Task: estimate the BEEF-vdW result for BaMn2P2 (I4/mmm).
Answer: spin magnetic moment of Mn 3.27 μB
When it is measured, the ordered moment is 4.2 μB (ThCr2Si2-type tetragonal, powder, for Mn, neutron diffraction).

Task: estimate the r2SCAN result for In3 Pd2 (P-3m1).
Answer: plasma frequency ωp 5.8 eV, root-mean-square Fermi velocity 0.98 ×10⁶ m/s, electron–phonon coupling-weighted log-average phonon energy ħω_log 11 meV, λ-weighted rms phonon frequency √⟨ω²⟩ 13 meV, Eliashberg function moment 2∫ω α²F(ω) dω 42 meV² and phonon energy at which the cumulative electron-phonon coupling λ(ω) reaches half its total 12 meV

Task: estimate the r2SCAN shifted to the HSE06 gap result for Ac1 Cs3 Nb2 O8 (P-3m1).
Answer: refractive index perpendicular to the c axis at 589 nm 1.80 and refractive index along the c axis at 589 nm 1.84

Task: estimate the vdW-DF-cx result for a neutral C monovacancy (VC) (site 1 of 8) in C8 Si7 Ti1 (Cm) (32 atoms per supercell, pure elements as reference) (remark: doubtful: it includes the strain energy of another functional's geometry).
Answer: E_f 3.93 eV

Q: What does r2SCAN give for N3 Sc1 Y2 (P-3m1)?
A: The bulk modulus is 181 GPa.

Q: What does HSE06 give for Ag1 Pt2 Te3 (P-3m1)?
A: The calculated band gap Eg is 0.00 eV.

Q: What does HSE06 give for Nb5W2 (R-3m)?
A: The density of states N(E) averaged over approximately EF ± 0.2 eV is 0.821 states/eV per atom.

Q: What does r2SCAN give for a (010)-oriented surface of Mo1 Nb1 W4 (Cmm2) (thickness t = 13.4 Å)?
A: The work function φ is 4.73 eV.

Task: estimate the r2SCAN shifted to the HSE06 gap result for CuPd3F9 (Cc).
Answer: calculated onset–gap separation (E_onset − E_gap) 0.02 eV, lowest photon energy with direct absorption coefficient α_dir ≥ 10 μm⁻¹ 2.52 eV, direct optical absorption coefficient α at λ = 589 nm 0.00 per μm and η_max of an ideal 0.5 μm thick solar cell (direct transitions only) 12.0 %

Task: estimate the r2SCAN+rVV10 result for Bi1 Br1 O2 Ra1 (Cmcm).
Answer: conduction-band density-of-states effective mass 1.2 m_0, CB effective density of states at 300 K 3.2e+19 per cm³, energy offset of the second conduction band from the first 0.59 eV, mh 2.8 m_0, hole density-of-states effective mass 5.8 m_0 and valence band effective density of states Nv at 300 K 3.5e+20 per cm³

Task: estimate the MACE-MPA-0 (machine-learned potential) result for Ni1 Pd1 Sr1 Zn1 (R3m).
Answer: lowest zone-centre optic mode frequency (negative when imaginary) 54.83 cm^-1

Q: What does r2SCAN give for YNbO4 (P2/c)?
A: The elastic stiffness C46 is -2.3 GPa.

Task: estimate the r2SCAN with HSE06 band edges result for the Mg self-interstitial (Mg_{i}) in β-MgMoO4 (C2/m) (remark: further charges may be stable).
Answer: zero-phonon line for hole capture in charge state +1 3.25 eV

Q: What does HSE06 give for C14H10Cl2O2 (P-1)?
A: The calculated band gap Eg is 4.49 eV.

Task: estimate the r2SCAN result for β-LiSn (I4_1/amd).
Answer: elastic shear modulus 18.8 GPa, modulus of elasticity 48.7 GPa, Poisson's ratio (μ) 0.29, density 4.94 g/cm^3, B 39.3 GPa and universal anisotropy index A^U 1.1

Task: estimate the DD-RSH-CAM result for Hf substituting for Ba in cubic BaZrO3 (Pm-3m) (1 in 8) (remark: doubtful: the moment doesn't fit the electron count, so bands are partly filled on this k-mesh).
Answer: calculated largest Eg near the Fermi energy 4.519 eV, calculated HOMO-LUMO gap 0.000 eV, total spin moment ms of the cell 1 μB and highest spin moment of any atom 0.304 μB
In experiments on undoped BaZrO3 (cubic perovskite, Pm-3m), the band gap is 5.3 eV.

Task: estimate the TASK result for Ba2 Pb1 S3 (P-3m1) (remark: doubtful).
Answer: direction-averaged hole mass mh (harmonic mean) 1.073 m_0

Task: estimate the MS-B86bl result for SrAuO2 (C2/m) (-1% uniaxial strain along [010]).
Answer: strain energy per atom 0.793 meV/atom and tension-positive uniaxial stress -1.374 GPa

Task: estimate the r2SCAN with spin–orbit coupling result for 2H-WS2 (P6_3/mmc) (remark: The undoped crystal's own electrons and holes change the coefficient by 10 μV/K or more up to 10¹⁸ per cm³ at 900 K, and the second set's often at heavier doping and lower temperature too. Those values hang on the gap, and on giving electrons and holes the same relaxation time. r2SCAN usually makes a gap too narrow. HSE06 gives these bands a gap of 1.60 eV).
Answer: 600 K conductivity-to-relaxation-time ratio (undoped) 0.00010 ×10¹⁸ per Ω m s and 900 K conductivity-to-relaxation-time ratio (undoped) 0.0085 ×10¹⁸ per Ω m s

Q: What does PBEsol give for N1 Ti2 Zr1 (Cmmm) (at the lattice parameters of ZrTi2O)?
A: The calculated band gap Eg is 0.00 eV.

Q: What does r2SCAN give for Cs3K3TeS2Se3 (R3)?
A: The volume per atom is 40.5 Å³/atom.

Q: What does r2SCAN give for Cu1 Ge2 Y1 Zn1 (I-4m2)?
A: The interband contribution to ε2 at 0.5 eV is 65, the interband contribution to ε2 at 0.75 eV is 24, the interband contribution to ε2 at 1 eV is 20, the interband contribution to ε2 at 1.25 eV is 20, the interband contribution to ε2 at 1.5 eV is 18 and the interband contribution to ε2 at 2 eV is 18.

Q: What does r2SCAN give for Hf7 Ir4 Ti1 (Cm) (two dopants in close proximity) (remark: doubtful: the cells may differ in a second way, such as a distortion that only some of them made, so their differences needn't come from the stated change)?
A: The binding energy Eb of the defect pair (negative for attraction) is -0.403 eV.

Q: What does r2SCAN give for Ca2 La1 Nb1 O6 (Pc)?
A: The EFG Vzz (La) is -13.7 ×10²¹ V/m², the (Vxx − Vyy)/Vzz at the La site is 0.49, the La quadrupolar coupling magnitude is 68.3 MHz, the position of the highest-frequency peak in the lanthanum NQR spectrum is 14.3 MHz, the EFG Vzz (Nb) is -2.97 ×10²¹ V/m² and the (Vxx − Vyy)/Vzz at the Nb site is 0.71.

Q: What does r2SCAN give for Ge1 Mn2 (I4/mmm) (remark: metallic, and in good metals electrons carry most of the heat)?
A: The ratio of bulk modulus to shear modulus is 1.73, the longitudinal sound velocity vL is 4.71 km/s, the shear wave velocity is 2.69 km/s, the vm is 2.99 km/s, the Debye temperature θD is 362 K and the glass limit of κ_lat is 0.93 W/(m·K).

Task: estimate the HSE06 result for a Ni interstitial (Ni_{i}) in amorphous AlO (atomic ratio Al:O = 40:60) (average over sites) (remark: this method missed its lab check; a learned potential made the glass).
Answer: vertical transition level (+3 → +2) relative to the valence band maximum 1.40 eV, energy separation from the vertical +3 → +2 level up to the conduction band edge 4.02 eV, vertical transition level (+2 → +1) relative to the valence band maximum 4.06 eV, energy separation from the vertical +2 → +1 level up to the conduction band edge 1.40 eV, vertical transition level (+1 → +2) relative to the valence band maximum 0.87 eV and energy separation from the vertical +1 → +2 level up to the conduction band edge 4.59 eV

Q: What does r2SCAN give for Au1 Bi1 Nb1 (I4/mmm)?
A: The EFG Vzz (Nb) is -6.80 ×10²¹ V/m², the (Vxx − Vyy)/Vzz at the Nb site is 0.35, the Nb quadrupolar coupling magnitude is 52.6 MHz, the position of the highest-frequency peak in the niobium NQR spectrum is 8.68 MHz, the EFG Vzz (Bi) is -26.7 ×10²¹ V/m² and the (Vxx − Vyy)/Vzz at the Bi site is 0.00.

Q: What does PET-OMAD-S (machine-learned potential) give for Ag1 Hf1 Sn2 (P4/mmm)?
A: The elastic constant C44 is 34.71 GPa and the Poisson's ratio (Voigt–Reuss–Hill average) is 0.373.

Task: estimate the r2SCAN result for Au5 Mg6 Rh1 (Cmmm).
Answer: EFG Vzz (Rh) 0.74 ×10²¹ V/m²

Task: estimate the r2SCAN+rVV10 result for amorphous Ga–Te–Se (23 at.% Ga, 7 at.% Te and 70 at.% Se) (remark: a learned potential made the glass).
Answer: density 4.64 g/cm^3

Task: estimate the r2SCAN+rVV10 with HSE06 band edges result for Ni2In3(0001)/Sb2S3(100) (remark: this method failed a lab check: a barrier's change between two metals on one substrate).
Answer: barrier height ΦBn 0.59 eV and barrier height ΦBp 1.19 eV

Task: estimate the optB86b-vdW result for C12H6Se6 (C2/c).
Answer: electron effective mass m* 2.26 m_0